Calculated properties

AuPtW (space group P4/nmm, no. 129) / r2SCAN / lowest optical phonon at the zone centre (negative if imaginary): 33.44 cm⁻¹
Cl3Ga (space group C2/m, no. 12) / HSE06+D3 / volume: 28.6 Å³/atom; vs observed: volume 29.31 Å³/atom (diffraction)
ordered In0.6Al0.4P (space group I-4m2, no. 119), +2% biaxial strain in the (001) plane, other dimensions held / PBEsol / lowest optical phonon at the zone centre (negative if imaginary): 57.30 cm⁻¹
Ba3CaSe4 (space group Cmmm, no. 65) / r2SCAN+rVV10 and r2SCAN / strongest infrared line: 119 cm-1 / strongest infrared line's intensity: 272 km/mol / total infrared intensity: 1770 km/mol / highest polar longitudinal frequency: 204 cm-1
AlN3Sc2 (space group I4/mmm, no. 139), +2% biaxial strain in the (001) plane, other dimensions held / MACE-MPA-0 (machine-learned potential) / energy relative to the unstrained cell: 11.24 meV/atom / mean in-plane stress, positive in tension: 7.936 GPa
zinc-blende AlN, beryllium dopant on an aluminum site (Be_{Al}) / r2SCAN with HSE06 band edges (remark: further charges may be stable) / unpaired electrons (charge 0): 1 / unpaired electrons (charge -1): 0.00
LaP4PaSr2 (space group P2/m, no. 10) / r2SCAN+rVV10 / mean electron effective mass: 0.44 m_e
ZrIr2Zn (space group Fm-3m), neutral Ir vacancy, 32-atom cell, from the pure elements / PBEsol / formation energy: 1.39 eV
GaMg4Sn (space group C2/m, no. 12) / r2SCAN / resistivity times mean free path along worst axis: 11.2 ×10⁻¹⁶ Ω m²
SnTaTi2 (space group P4/mmm, no. 123), neutral titanium vacancy defect (Vac_{Ti}), 32-atom cell, from the pure elements / r2SCAN / formation energy: 2.84 eV
Br4CsInRb2 (space group P2/m, no. 10) / PBEsol / lowest optical phonon at the zone centre (negative if imaginary): 11.37 cm⁻¹ / mean electronic relative permittivity: 3.166 / long-wavelength refractive index (mean over directions): 1.779
SrNi2TeO6 (space group R3) / HSE06 / calculated band gap: 3.64 eV
BeGa2GeN4 (space group Pmn2_1, no. 31), temperature: 300 / r2SCAN / lattice thermal conductivity along c at 300 K by the Boltzmann equation in r2SCAN: 70.60 W/(m K)
Mo (110)–rutile-type TiO2 (100) interface / r2SCAN+rVV10 (remark: this method failed a lab check: a work of adhesion's change between two substrates) / work of separation: 1.91 J/m² / work of adhesion (at most twice the metal's surface energy): 1.91 J/m² / contact angle: 116 degrees
Ag7F12Y (space group P-1, no. 2) / r2SCAN / elastic constant (C11): 38.5 GPa / elastic constant (C12): 31.0 GPa / elastic constant (C13): 21.2 GPa / elastic constant (C22): 82.2 GPa / elastic constant (C23): 27.4 GPa / elastic constant (C33): 29.1 GPa
CdSe2Zn (space group R3m, no. 160) / r2SCAN and r2SCAN+rVV10 / electronic permittivity: 6.54 / ionic permittivity: 3.31 / refractive index: 2.56 / birefringence: 0.020 / reflectance below the gap: 0.192 / electronic polarisability: 15.7 Å³ per formula unit